Calculations on Zr$_5$Zn$_4$Ga [P4/mmm] with DFT-r2SCAN yield a Zr–Zn nearest-neighbor distance of 2.85 angstrom and a Zr–Ga nearest-neighbor distance of 2.92 angstrom.

With r²SCAN + SOC, we obtain for C$_6$H$_4$CuN$_5$ [P-1] (remark: The holes are so heavy that they may hop rather than move in bands, which the calculation assumes) an intrinsic carrier concentration n$_i$ at T = 900 K of 1.6e+16 per cm³.

Calculations on K4Nb6O17 [Pna21] with MS2 yield a heat of formation of -2.64 eV per atom.

With DFT-r2SCAN, we obtain for BaIrCuGa$_2$ [P4/mmm] an ε″ (interband, 3 eV) of 16 and an ε″ (interband, 5 eV) of 9.9.

Calculations on FeRuP$_4$ [P2/m] with DFT-r2SCAN yield an rms displacement of Fe along the a axis at 298 K of 0.050 angstrom, a root mean square displacement (RMSD) of Fe along the crystallographic b axis at 298 K of 0.050 angstrom, a square root of the c-axis mean-square displacement (MSD) of Fe at 298 K of 0.048 angstrom, an rms displacement of Ru along the a axis at 298 K of 0.048 angstrom, a root mean square displacement (RMSD) of Ru along the crystallographic b axis at 298 K of 0.043 angstrom and a square root of the c-axis mean-square displacement (MSD) of Ru at 298 K of 0.047 angstrom.

Calculations on a substitutional Mn impurity at the Ga site in Sr$_3$Ga$_3$SbSi$_2$O$_{14}$ [P321] with r²SCAN with HSE06 band edges (remark: further charges may be stable) yield a (2+/1+) level relative to the valence band maximum of 0.78 eV, a (2+/1+) level's depth below the conduction band minimum of 4.73 eV, a (1+/0) level relative to the valence band maximum of 2.61 eV, a (1+/0) level's depth below the conduction band minimum of 2.90 eV, a (0/1−) level relative to the valence band maximum of 3.96 eV and a (0/1−) level's depth below the conduction band minimum of 1.55 eV.

Calculations on EuLu2O4 [Pnma] with DFT-r2SCAN yield an average volume per atom of 13.8 A^3/atom.

With DFT-r2SCAN, we obtain for CaAgAu3 [Cmcm] a CIELAB lightness L* of 82, a CIELAB a* of 2, a b* coordinate in CIELAB colour space of 6 and a CIELAB chroma C* of 7.

With HSE06 + SOC, we obtain for hole carriers in Ba$_2$Y$_3$Si$_2$O$_8$F$_5$ [Pba2] (remark: The holes are so heavy that they may hop rather than move in bands, which the calculation assumes) a Seebeck coefficient at 900 K and a carrier concentration of 1e+18 cm⁻³ of 791 uV/K, a Seebeck coefficient at 900 K and a carrier concentration of 1e+19 cm⁻³ of 592 uV/K, a Seebeck coefficient at 900 K and a carrier concentration of 1e+20 cm⁻³ of 394 uV/K and a Seebeck coefficient at 900 K and a carrier concentration of 1e+21 cm⁻³ of 193 uV/K.

With PET-OMat-S (machine-learned potential), we obtain for MnCoFe$_6$Pd$_2$Ni$_2$ [Pm] (2/2 superlattice) a heat of formation of 0.03 eV per atom.

Calculations on LiAgTa2S6 [R3] with DFT-r2SCAN (remark: without LO-TO splitting) yield a maximum zone-center phonon frequency (no LO-TO splitting) of 462 cm^-1.

With DFT-HSE06, we obtain for 9R-BaRuO$_3$ (sheared by +5.4% between the [1-100] and [11-20] axes) a computed E$_{gap}$ of 0.00 eV.

Calculations on ordered Hf$_{0.5}$Ti$_{0.5}$Se$_{1.25}$S$_{0.75}$ [P1] with r²SCAN+rVV10 yield a max. Γ phonon freq. (computed cell) of 329.5 cm^-1 and a ΔE$_{mix}$ vs. C2/c HfTiS$_4$ and C2/c HfTiSe$_4$ of 3.645 meV/atom.

Calculations on CaCoN [P4$_2$/mmc] with r²SCAN+U and PBEsol+U yield a highest polar longitudinal optical phonon frequency of 824 cm^-1.

With MS2, we obtain for B1 ZrN a heat of formation of -1.86 eV per atom. Measurements on it find a formation enthalpy of -368.2 kJ/mol (cubic, 298 K).

Calculations on Bi2MoO6 [Pbca] with DFT-HSE06 yield a computed E$_g$^dir of 1.18 eV, a computed E$_g$^SOC of 1.04 eV and a computed minimum direct band gap with spin-orbit coupling of 1.22 eV. When Bi2MoO6 (orthorhombic gamma phase (Aurivillius), Pca21) is measured, the band gap is 2.73 eV (powder, UV-Vis diffuse reflectance).